First-principles data

With r2SCAN+rVV10, we obtain for Ba2HgS3 (space group Pnma) (absolute temperature 300 K) a lattice thermal conductivity (a) of 1.2 W/(m K), a lattice thermal conductivity (b) of 1.7 W/(m K) and a lattice thermal conductivity (c) of 1.1 W/(m K).
With r2SCAN, we obtain for SrGe2O5 (space group Cmce) (at 300 K) a lattice thermal conductivity (a) of 4.7 W/(m K), a lattice thermal conductivity (b) of 2.5 W/(m K) and a lattice thermal conductivity (c) of 1.6 W/(m K).
With r2SCAN, we obtain for InO(OH) (indium oxide hydroxide) (space group Pmn2_1) (absolute temperature 600 K) a lattice thermal conductivity of 7.5 W/(m K), an isotopically pure lattice thermal conductivity of 7.5 W/(m K), a lattice thermal conductivity in 100 nm grains of 5.3 W/(m K), a lattice thermal diffusivity of 2.3 mm²/s, an isochoric heat capacity of 3.30 MJ/(m³ K) and a heat capacity weighted anharmonic linewidth percent of frequency of 3.6.
Calculations on AlMgNO (space group Pca2_1) (absolute temperature 600 K) with r2SCAN yield a lattice thermal conductivity of 30 W/(m K), an isotopically pure lattice thermal conductivity of 31 W/(m K), a lattice thermal conductivity in 100 nm grains of 20 W/(m K), a lattice thermal diffusivity of 9.1 mm²/s, an isochoric heat capacity of 3.32 MJ/(m³ K) and a heat capacity weighted anharmonic linewidth percent of frequency of 0.88.
Calculations on Ca3In2Si3O12 (space group Ia-3d) (at 600 K) with r2SCAN yield a lattice thermal conductivity of 2.8 W/(m K), an isotopically pure lattice thermal conductivity of 3.0 W/(m K), a lattice thermal conductivity in 100 nm grains of 2.5 W/(m K), a lattice thermal diffusivity of 0.89 mm²/s, an isochoric heat capacity of 3.17 MJ/(m³ K) and a heat capacity weighted anharmonic linewidth percent of frequency of 2.8.
With r2SCAN+rVV10, we obtain for In2Se2Te (space group I4_1md) (absolute temperature 600 K) a lattice thermal conductivity of 0.57 W/(m K), an isotopically pure lattice thermal conductivity of 0.57 W/(m K), a lattice thermal conductivity in 100 nm grains of 0.44 W/(m K), a lattice thermal diffusivity of 0.47 mm²/s, an isochoric heat capacity of 1.21 MJ/(m³ K) and a heat capacity weighted anharmonic linewidth percent of frequency of 5.3.
Calculations on EuAl2S4 (space group Cccm) (at 600 K) with r2SCAN yield a lattice thermal conductivity (a) of 4.0 W/(m K), a lattice thermal conductivity (b) of 1.1 W/(m K) and a lattice thermal conductivity (c) of 1.1 W/(m K).
Experiment gives AgInSe2 (I-42d) a thermal conductivity of 3 W/(m K) (298 K). With r2SCAN+rVV10, we obtain for chalcopyrite silver indium diselenide (space group I-42d) (absolute temperature 300 K) a lattice thermal conductivity of 0.53 W/(m K), an isotopically pure lattice thermal conductivity of 0.53 W/(m K), a lattice thermal conductivity in 100 nm grains of 0.48 W/(m K), a lattice thermal diffusivity of 0.37 mm²/s, an isochoric heat capacity of 1.45 MJ/(m³ K) and a heat capacity weighted anharmonic linewidth percent of frequency of 6.5.
Calculations on AlCuF6 (space group R-3) (absolute temperature 600 K) with r2SCAN yield a lattice thermal conductivity (a) of 6.6 W/(m K), a lattice thermal conductivity (b) of 6.6 W/(m K) and a lattice thermal conductivity (c) of 9.3 W/(m K).
With r2SCAN, we obtain for alpha-zirconium oxyphosphate (absolute temperature 600 K) a lattice thermal conductivity of 2.6 W/(m K), an isotopically pure lattice thermal conductivity of 2.6 W/(m K), a lattice thermal conductivity in 100 nm grains of 2.2 W/(m K), a lattice thermal diffusivity of 0.96 mm²/s, an isochoric heat capacity of 2.70 MJ/(m³ K) and a heat capacity weighted anharmonic linewidth percent of frequency of 4.8.
With r2SCAN+U, we obtain for MgNi2O4 (space group I4_1/amd) (absolute temperature 300 K) a lattice thermal conductivity of 22 W/(m K), an isotopically pure lattice thermal conductivity of 23 W/(m K), a lattice thermal conductivity in 100 nm grains of 12 W/(m K), a lattice thermal diffusivity of 7.3 mm²/s, an isochoric heat capacity of 3.04 MJ/(m³ K) and a heat capacity weighted anharmonic linewidth percent of frequency of 0.89.
With r2SCAN, we obtain for Hf3N2O3 (space group Cmcm) (absolute temperature 600 K) a lattice thermal conductivity (a) of 7.8 W/(m K), a lattice thermal conductivity (b) of 5.7 W/(m K) and a lattice thermal conductivity (c) of 8.2 W/(m K).
Measurements on AsCu3S4 (Pmn21) find a thermal conductivity of 3.02 W/(m K) (300 K). Calculations on AsCu3S4 (space group Pmn2_1) (absolute temperature 300 K) with r2SCAN yield a lattice thermal conductivity of 4.7 W/(m K), an isotopically pure lattice thermal conductivity of 4.7 W/(m K), a lattice thermal conductivity in 100 nm grains of 2.4 W/(m K), a lattice thermal diffusivity of 2.2 mm²/s, an isochoric heat capacity of 2.09 MJ/(m³ K) and a heat capacity weighted anharmonic linewidth percent of frequency of 3.5.
With r2SCAN, we obtain for TeO3 (tellurium(VI) oxide) (space group Pnma) (absolute temperature 300 K) a lattice thermal conductivity of 41 W/(m K), an isotopically pure lattice thermal conductivity of 43 W/(m K), a lattice thermal conductivity in 100 nm grains of 22 W/(m K), a lattice thermal diffusivity of 16 mm²/s, an isochoric heat capacity of 2.52 MJ/(m³ K) and a heat capacity weighted anharmonic linewidth percent of frequency of 0.77.
Calculations on AgHoTe2 (space group P-42_1m) (absolute temperature 300 K) with r2SCAN+rVV10 yield a lattice thermal conductivity of 1.2 W/(m K), an isotopically pure lattice thermal conductivity of 1.2 W/(m K), a lattice thermal conductivity in 100 nm grains of 0.86 W/(m K), a lattice thermal diffusivity of 0.87 mm²/s, an isochoric heat capacity of 1.41 MJ/(m³ K) and a heat capacity weighted anharmonic linewidth percent of frequency of 5.0.
With r2SCAN, we obtain for ordered Hf0.5Ti0.5O2 (space group P1) (absolute temperature 300 K) a lattice thermal conductivity of 3.6 W/(m K), an isotopically pure lattice thermal conductivity of 3.7 W/(m K), a lattice thermal conductivity in 100 nm grains of 2.6 W/(m K), a lattice thermal diffusivity of 1.3 mm²/s, an isochoric heat capacity of 2.78 MJ/(m³ K) and a heat capacity weighted anharmonic linewidth percent of frequency of 2.3.